Calculated properties

tetragonal Cu2MgSiTe4 (I-42m) was studied in r2SCAN+rVV10, where its calculated electronic band gap equals 1.02 eV.
Within DFT-r2SCAN, orthorhombic IrPTe (Pca21) is found to have a calculated electronic band gap of 0.93 eV.
Within DFT-HSE06, cubic Cl6H8N2Pd (Fm-3m) is found to have a calculated electronic band gap of 2.13 eV.
rhombohedral Li3Sc3Se8Ti (R-3m) was studied in DFT-HSE06, where its calculated electronic band gap equals 1.37 eV.
Within DFT-HSE06, hexagonal In7Ni14Te14W (P63/m) is found to have a calculated electronic band gap of 0.00 eV.
Within optB88-vdW, vacancy-ordered double perovskite Br6Cs2Ti is found to have a calculated electronic band gap of 1.48 eV. Experiment gives it an optical gap of 1.81 eV (vacancy-ordered double perovskite, cubic, powder, optical absorption).
Ca3SnBr8 (R-3m) was studied in DFT-HSE06, where its calculated electronic band gap equals 3.05 eV.
cubic GeLi4 (P213) was studied in DFT-HSE06, where its calculated electronic band gap equals 0.44 eV.
tetragonal Co2FeNPt (P4/mmm) was studied in PBEsol+DMFT, where its calculated electronic band gap equals 0.00 eV.
Co2Ni2Pt (C2/m) was studied in DFT-HSE06, where its calculated electronic band gap equals 0.00 eV.
trigonal CaI6RbSb (P312) (-0.75% biaxial strain in the (0001) plane) was studied in DD-r2SCANH, where its calculated electronic band gap equals 4.17 eV.
orthorhombic Au4Ba3Ga4 (Immm) was studied in DFT-r2SCAN, where its calculated electronic band gap equals 0.00 eV.
Within DFT-PBEsol, Sc4Zn3Mg (R-3m) is found to have a calculated electronic band gap of 0.00 eV.
Y3Pd12Sn (P4/mmm) was studied in DFT-r2SCAN, where its calculated electronic band gap equals 0.00 eV.
Within DD-r2SCANH with spin-orbit coupling, cubic Ga2In6O8Pt (Fm-3m) is found to have a calculated electronic band gap of 1.73 eV.
rhombohedral Al3BGaP5 (R3m) (+1% biaxial strain in the (10-10) plane) was studied in DFT-HSE06, where its calculated electronic band gap equals 1.79 eV.